Simulation summary

* orthorhombic ZnSiN2 (Pna2_1), zinc-on-silicon antisite defect (ZnSi), in the growth regime where the defect forms most readily: r2SCAN with HSE06 band edges (remark: further charges may be stable) defect formation energy of the +4 charge state for E_F at the valence band edge 4.57 eV, defect formation energy of the +3 charge state for E_F at the valence band edge 4.32 eV, defect formation energy of the +2 charge state for E_F at the valence band edge 4.41 eV, defect formation energy of the +1 charge state for E_F at the valence band edge 4.96 eV, defect formation energy of the -1 charge state for E_F at the valence band edge 6.37 eV, defect formation energy of the -2 charge state for E_F at the valence band edge 8.39 eV
* hexagonal La6ZnBi2 (P-62m), (10-10)-oriented surface, film thickness 7.5 Å: r2SCAN workfunction 2.6 eV
* hexagonal Ti5Ru (P6_3/mmc): r2SCAN average interband ε₂ between 800 and 2500 nm 53
* rhombohedral Tl2Ti(IO3)6 (R-3): r2SCAN + SOC VB spin splitting 0.00 meV, valence-band spin-splitting coefficient α 0.00 eV Å, conduction-band spin splitting Δ_c 0.00 meV, SOC-induced spin-splitting parameter α (conduction band) 0.00 eV Å
* Hf4RhIr2 (R-3m): r2SCAN N(E_F) including spin-orbit coupling 0.62 per eV per atom, E_coh (SOC) 6.91 eV/atom
* L12 Mn3Ge (Pm-3m): r2SCAN cell length a 3.780 Å; vs measured: a = 3.802 Å (powder, X-ray Rietveld refinement)
* monoclinic Ba3PtAl10O20 (C2/m): HSE06 high-frequency dielectric constant 3.10, RI 1.76, optical birefringence 0.046, sub-bandgap reflectance 0.076, electronic polarizability 41.7 Å³ per formula unit
* rhombohedral Ba3Mo2O9 (R-3c): r2SCAN electric field gradient V_zz at Ba 2.92 ×10²¹ V/m², asymmetry parameter η of the Ba EFG tensor 0.97, magnitude of the Ba quadrupole coupling constant 16.7 MHz, position of the highest-frequency peak in the barium NQR spectrum 9.56 MHz, electric field gradient V_zz at Mo 8.76 ×10²¹ V/m², asymmetry parameter η of the Mo EFG tensor 0.00